Computed values

Sr₄Au₂N (space group I4/mmm, tetragonal) | r²SCAN | elastic constant (C11) 76.6 GPa | elastic constant (C12) 14.0 GPa | elastic constant (C13) 27.3 GPa | elastic constant (C33) 69.0 GPa | elastic constant (C44) 14.5 GPa | elastic constant (C66) 16.5 GPa
TaSiTe (space group P4/nmm, tetragonal) | HSE | calculated band gap with spin-orbit coupling 0.00 eV
Be₂C (space group Fm3̄m, cubic), Cu at an interstitial site (Cuᵢ) | r²SCAN with HSE06 band edges | transition level above valence band (+1/0) 1.89 eV | transition level below conduction band (+1/0) 0.02 eV
SiO₂ (space group Ia3̄d, cubic) | HSE | volume 14.5 Å³/atom; vs experiment: SiO2 (P3121): volume 12.58 Å³/atom (diffraction)